Computed values

| formula | space group | system | theory | remark | result | observed |
|---|---|---|---|---|---|---|
| tetragonal KTl4F5 | I4/m | - | r²SCAN | - | energy above the hull (EAH) 37 meV/atom; cohesive energy (E_coh) 3.41 eV atom⁻¹; density 7.40 g/cc; heat of formation with spin-orbit effects included -1.985 eV atom⁻¹ | - |
| TmMoO4F | C2/m | S on F's site | HSE06 | further charges may be stable; 4f levels left out | charge-state transition level (2+/3+) referenced to the VBM 1.87 eV; charge-state transition level (2+/3+) under the CBM 3.35 eV; charge-state transition level (1+/2+) referenced to the VBM 2.24 eV; charge-state transition level (1+/2+) under the CBM 2.98 eV; charge-state transition level (1-/1+) referenced to the VBM 3.52 eV; charge-state transition level (1-/1+) under the CBM 1.70 eV | - |
| Fd-3m ZrW2(100)/I4_1/a BaMoO4(001) interface | - | - | r2SCAN+rVV10 | this method failed a lab check: work of separation | work of separation 2.31 J m-2 | - |
| rhombohedral La8SiAs3Te4 | R-3m | - | r2SCAN+rVV10 | - | nearest-neighbour La–Si distance 3.04 angstrom; nearest-neighbour La–As distance 3.06 angstrom; nearest-neighbour La–Te distance 3.27 angstrom | - |
| Ta3N2 | R-3c | - | LDA | - | DOS near EF (about ±0.2 eV) 0.449 states/eV per atom | - |
| triclinic CsCuI2Cl6 | P-1 | - | r2SCAN+rVV10 | - | total magnetic moment per atom 0.00 μB/atom | - |
| triclinic Ba6Sr4V6O25 | P1 | (100)-oriented surface | r²SCAN | perhaps lowered by a distortion | E_surf 0.66 J m-2 | - |
| C12H13ClO | Cc | - | r2SCAN+rVV10 shifted to the HSE06 gap | - | long-wavelength index of refraction 1.76; electronic dielectric constant 3.10; 589 nm refractive index 1.83; double refraction at long wavelengths 0.328; birefringence Δn at 589 nm 0.410; Abbe number 14 | - |
| orthorhombic SrAg5In7 | Imm2 | - | r²SCAN | - | DOS at EF 0.29 per eV per atom | - |
| TbAs | Fm-3m | - | HSE06 | - | ratio of electrical conductivity to relaxation time at room temperature without doping 78 ×10¹⁸ per Ω m s; ratio of electrical conductivity to relaxation time at 600 K without doping 79 ×10¹⁸ per Ω m s; ratio of electrical conductivity to relaxation time at 900 K without doping 82 ×10¹⁸ per Ω m s | - |
| tetragonal BaTiO3 | P4mm | Cl_O, at (0.5, 0.5, 0.04) on the 1b Wyckoff position | DD-RSH-CAM | further charges may be stable; By its imaginary polar vibration the perfect crystal would distort at 0 K, and these numbers are for the undistorted form | FWHM at room temperature of the luminescence from hole capture by a centre of charge 0 0.67 eV | - |
| triclinic C15H18O4S | P-1 | - | r2SCAN+rVV10 | - | 2p-projected electron count per C site in the occupied bands 2.8; carbon 2p band centre (filled states only, valence band top at zero) -4.81 eV; 1s-projected electron count per H site in the occupied bands 0.7; hydrogen 1s band centre (filled states only, valence band top at zero) -5.05 eV; 2p-projected electron count per O site in the occupied bands 4.5; oxygen 2p band centre (filled states only, valence band top at zero) -4.08 eV | - |
| tetragonal ThOSe | P4/nmm | - | BLYP | - | lattice parameter along the a axis 4.092 angstrom; cell parameter along the c axis 7.270 angstrom | a = 4.018, c = 7.02 Å (single crystal, 100 K, single-crystal X-ray diffraction) |
| orthorhombic Na2EuZnSb2 | Pmc2_1 | - | r2SCAN+rVV10 | - | bandgap calculated with spin–orbit coupling (SOC) 0.00 eV | - |
| orthorhombic NiGeSe | Pca2_1 | - | r²SCAN | - | Vzz(Ni) -2.02 ×10²¹ V/m²; Ni quadrupolar asymmetry parameter ηQ 0.35; Ni NQCC (absolute value) 7.89 MHz; Ni NQR frequency ν_NQR (highest line) 4.03 MHz; Vzz(Ge) 10.3 ×10²¹ V/m²; Ge quadrupolar asymmetry parameter ηQ 0.16 | - |
| hexagonal Sc6RhSn2 | P-62m | - | r²SCAN | - | bulk modulus B0 79 GPa | - |